Benchmark for TiOCl (Pmmn)

Density: lab: 3.14 g/cm³ (FeOCl type, 293 K, pycnometry) | calculated: r2SCAN+U 3.07 g/cm³; r2SCAN 3.12 g/cm³; r2SCAN+rVV10 3.26 g/cm³; r2SCAN+D3(BJ) 3.428 g/cm³; rev-vdW-DF2 3.4 g/cm³; PBE+D3(BJ) 3.442 g/cm³; r2SCAN+U+rVV10 3.21 g/cm³; r2SCAN+D4 3.21 g/cm³
Band gap: lab: 1.8 eV | calculated: LDA 0.00 eV; PBE0 3.09 eV; rev-vdW-DF2 0.00 eV; r2SCANh 1.62 eV; r2SCAN+D4 0.34 eV; HSE06 2.33 eV; HSEsol 2.09 eV; MS2 0.75 eV; r2SCAN+D3(BJ) 0.00 eV; HSE06+D3 2.28 eV; GW (G₀W₀@r2SCAN) 1.83 eV; r2SCAN 0.35 eV; PBEsol 0.00 eV; PBE 0.00 eV
Volume: lab: 17.06 Å³/atom (diffraction); 17.14 Å³/atom (diffraction) | calculated: PBE0 19.2 Å³/atom; PBEsol 16.94 Å³/atom; optB88-vdW 16.29 Å³/atom; LAK 17.43 Å³/atom; vdW-DF-cx 16.26 Å³/atom; r2SCAN 17.64 Å³/atom; r2SCAN+D3(BJ) 16.04 Å³/atom; vdW-DF3-opt2 15.99 Å³/atom; BEEF-vdW 18.08 Å³/atom; HSEsol 17.83 Å³/atom; PBE 18.81 Å³/atom; r2SCAN+U 17.9 Å³/atom; r2SCAN+D3 16.83 Å³/atom; LDA 15.16 Å³/atom
Formation energy: lab: -184.2 kcal/mol, or -2.663 eV/atom (formation enthalpy, 298 K); -180 kcal/mol, or -2.6 eV/atom (formation enthalpy, 298 K) | calculated: rev-vdW-DF2 -2.505 eV/atom; LDA -2.652 eV/atom; PBE -2.335 eV/atom; r2SCAN+D4 -2.676 eV/atom; r2SCAN+D3(BJ) -2.604 eV/atom; vdW-DF-cx -2.485 eV/atom; PBE+D3(BJ) -2.379 eV/atom; MS2 -2.517 eV/atom; HSEsol -2.66 eV/atom; r2SCAN -2.626 eV/atom; PBEsol -2.421 eV/atom; r2SCAN+D3 -2.643 eV/atom; HSE06+D3 -2.612 eV/atom; vdW-DF3-opt2 -2.54 eV/atom
Bulk modulus: lab: 31 GPa (orthorhombic layered oxyhalide, ambient-pressure phase, 300 K, synchrotron x-ray powder diffraction) | calculated: PBE0, Reuss's bound, as under hydrostatic pressure 2.56 GPa; r2SCAN 28.5 GPa; vdW-DF-cx, Reuss's bound, as under hydrostatic pressure 17.7 GPa; revPBE+D3, Reuss's bound, as under hydrostatic pressure 35 GPa; rVV10, Reuss's bound, as under hydrostatic pressure 34.1 GPa; LDA 46.5 GPa; optB88-vdW, Reuss's bound, as under hydrostatic pressure 30.1 GPa; r2SCAN0 30.6 GPa; rVV10 46.1 GPa; PBE0 20 GPa; r2SCAN+U+rVV10 42.5 GPa; PBEsol 23.2 GPa; r2SCAN+D3, Reuss's bound, as under hydrostatic pressure 30.4 GPa; optB86b-vdW 41 GPa